{"formula": "AlNiPdHf", "sg": "P-6m2", "xc": "LDA", "volume [Å³/atom]": 14.9}
{"formula": "Sc2Al3BN6", "sg": "R3", "case": "+2% biaxial strain in the (0001) plane", "xc": "MACE-MPA-0 (machine-learned potential)", "volume [Å³/atom]": 11.0}
{"formula": "C₇H₁₁ClN₂O₂S", "sg": "P-1", "xc": "r2SCAN+rVV10", "volume [Å³/atom]": 9.8, "measured": "volume 10.19 Å³/atom (100 K, diffraction)"}
{"formula": "K2PbSnGeS4", "sg": "Cm", "xc": "PBEsol", "volume [Å³/atom]": 26.1}
{"formula": "rock-salt InP", "sg": "Fm-3m", "case": "+0.8% uniaxial strain along [110]", "xc": "GFN1-xTB (tight binding)", "volume [Å³/atom]": 20.1, "measured": "unstrained InP (F-43m): volume 25.27 Å³/atom (diffraction)"}
{"formula": "GaIn₅", "sg": "Cmmm", "xc": "r2SCAN", "volume [Å³/atom]": 25.0}
{"formula": "Ga₂Au₃La", "sg": "C2/m", "xc": "r2SCAN", "volume [Å³/atom]": 20.4}
{"formula": "In₄ZnP₄S", "sg": "R3m", "xc": "r2SCAN", "volume [Å³/atom]": 24.7}
{"formula": "Rh₄ScY₂Ge₃", "sg": "P-4m2", "xc": "r2SCAN", "volume [Å³/atom]": 18.1}
{"formula": "CdCu₂SiS₄", "sg": "Pc", "xc": "HSE12s", "volume [Å³/atom]": 19.7, "measured": "CdCu2SiS4 (Pmn21): volume 19.24 Å³/atom (diffraction)"}
{"formula": "Rh2Al2Bi", "sg": "P3m1", "xc": "r2SCAN+rVV10", "volume [Å³/atom]": 17.6}
{"formula": "TaZrInN₄", "sg": "Imma", "xc": "r2SCAN", "volume [Å³/atom]": 13.2}